Crystal & Symmetry & Case & Functional & Remark & Result & observed \\
\hline
PdSn$_{6}$Bi$_{2}$ & No. 189 & - & r²SCAN+rVV10 & - & interband ε$_{2}$ at 0.5 eV 108; interband ε$_{2}$ at 0.75 eV 103; interband ε$_{2}$ at 1 eV 99; interband ε$_{2}$ at 1.25 eV 73; interband ε$_{2}$ at 1.5 eV 55; interband ε$_{2}$ at 2 eV 33 & - \\
Ca2Co3Ag & R-3m & - & GGA-PBEsol & - & length of lattice vector a 5.000 angstrom; lattice parameter c 13.54 angstrom; mass per unit volume 6.199 g/cm3; average nearest-neighbor distance ⟨d$_{NN}$⟩ 2.684 angstrom & - \\
Sc5Rh2Pt & I4/mcm & - & r²SCAN & - & CIELAB lightness L* 77; a* (CIELAB colour) 1; CIELAB yellow-blue coordinate b* 4; colour coordinate C* (CIELAB) 4 & - \\
MoRe$_{2}$B (0 1 0) surface & No. 63 & - & GGA-PBEsol & - & work function 5.11 eV & - \\
La$_{5}$NiTe$_{2}$ & No. 55 & - & r²SCAN+rVV10 & - & electric field gradient (EFG) V$_{zz}$ at nickel nuclei 11.6 ×10²¹ V/m²; nickel electric field gradient (EFG) asymmetry parameter 0.16; magnitude of the Ni quadrupole coupling constant 45.4 MHz; highest nuclear quadrupole resonance frequency of nickel 22.8 MHz; electric field gradient (EFG) V$_{zz}$ at tellurium nuclei 2.03 ×10²¹ V/m²; tellurium electric field gradient (EFG) asymmetry parameter 0.32 & - \\
stannite-type copper zinc tin sulfide & - & +1.5% uniaxial strain along [100] & PET-OMat-S (machine-learned potential) & without LO-TO splitting & highest-frequency Γ mode without LO–TO splitting 325 cm-1 & unstrained Cu2ZnSnS4 (I-4): highest zone-centre phonon 352 cm⁻¹ (single crystal, polarised Raman scattering) \\
AlTeSe4 & P2/m & - & r²SCAN+rVV10 & - & elastic stiffness C46 -4.1 GPa & - \\
Sc$_{2}$In$_{3}$Ga$_{3}$N$_{8}$ & No. 8 & neutral gallium vacancy (VGa) (site 3 of 3), 32-atom cell, from the pure elements & HSE06 & doubtful: the cell, or its vacuum, may be too small for this result & defect formation enthalpy ΔH$_{f}$ 6.68 eV & - \\